Computed values

Within PET-OMAD-S (machine-learned potential), α-germanium telluride (-2.4% biaxial strain in the (10-10) plane) (remark: doubtful: a label or description may not fit the structure that was computed) is found to have a lattice thermal conductivity perpendicular to the c axis at 300 K of 6.111 W/mK and a lattice thermal conductivity κL along c at 300 K of 7.116 W/mK. In the lab, unstrained GeTe (R3m) shows a thermal conductivity of 1.75 W/(m K) (polycrystal, 295 K, less the electrons' part, laser flash) and a thermal conductivity of 7 W/(m K) (300 K).